Calculated properties

Compound, Functional, "Highest vibration at Γ, without the longitudinal shift, in HSE06 [cm⁻¹]", "Share of the strongest infrared line in the strength of all, in HSE06 [%]", Strength of the strongest infrared line in HSE06 [km/mol per formula unit], Strength per volume of all the infrared lines in HSE06 [km/mol per Å³], expt.
ilmenite-type TiSnO3, HSE06+D3, 730, 34, 2679, 106.44, "highest zone-centre phonon = 706 cm⁻¹ (powder, 300 K, Raman)"